Simulation summary

* Cl2Lu2Pb in R-3m, two-dimensional crystal, 1 layer thick: rVV10 cleavage energy 0.28 J/m^2
* CrNi3Pt in C2/m: DFT (r2SCAN) closest Cr–Cr contact distance 2.44 Å, closest Ni–Ni contact distance 2.46 Å, Ni–Pt nearest-neighbor distance 2.50 Å
* Ruddlesden-Popper Ba2ZrO4 in I4/mmm: r2SCAN, at 300 K with vibrations phonon-corrected volume V at room temperature from the r2SCAN meta-GGA 17.14 Å³ per atom; vs expt.: volume = 17.16 Å³/atom (diffraction)
* BCoW in Pnma: HSE06 + spin-orbit coupling σ_aa/τ at zero doping and T = 300 K 78 ×10¹⁸ per Ω m s, σ_aa/τ at zero doping and T = 600 K 82 ×10¹⁸ per Ω m s, σ_aa/τ at zero doping and T = 900 K 89 ×10¹⁸ per Ω m s, undoped electrical conductivity over relaxation time along the b axis at room temperature 130 ×10¹⁸ per Ω m s, undoped electrical conductivity over relaxation time along the b axis at 600 K 130 ×10¹⁸ per Ω m s, undoped electrical conductivity over relaxation time along the b axis at 900 K 140 ×10¹⁸ per Ω m s
* C12H8BrCuN2 in P-1: r2SCAN+rVV10 conduction-band effective mass at 8° from [11−1] 5.2 m0, conduction-band effective mass at 16° from [011] 7.6 m0, conduction-band effective mass at 21° from [1−11] 23 m0
* cesium manganese bromide in P63/mmc, 300 K: r2SCAN+U+rVV10 lattice contribution to the thermal conductivity 0.80 W/mK, lattice thermal conductivity κ_pure of isotopically pure material 0.80 W/mK, lattice thermal conductivity including grain-boundary scattering (100 nm grains) 0.73 W/mK, lattice thermal diffusivity α_L 0.63 mm²/s, C_V/V 1.27 MJ/(m³ K), heat-capacity-weighted anharmonic linewidth-to-frequency ratio in percent 6.3
* Ge3Sc8SeTe4 in R-3m: DFT (r2SCAN) ΔE_f -1.31 eV/atom
* Mg9Ag11Al4 in Cmmm: DFT (r2SCAN) Ag–Al nearest-neighbor distance 2.71 Å, Mg–Ag nearest-neighbor distance 2.81 Å, Mg–Al nearest-neighbor distance 2.91 Å
* PbSeSnTe in P4mm: WC calculated band gap 0.28 eV
* GaMgO4Sc in Imma, excess electron self-trapped as a small polaron: DFT (r2SCAN) (remark: no self-trapped carrier was found) stabilisation energy of the self-trapped state 0.00 eV
* TiCu4Zn5 in P4/mmm: DFT (r2SCAN) density of states at the Fermi level 0.31 per eV per atom
* NiY in Cmcm: hybrid DFT (HSE06) (remark: doubtful: it relaxed to a cell whose proportions differ from the given one's by over 8%) lowest optical-branch frequency at the BZ center (negative for an imaginary mode) 127.9 cm^-1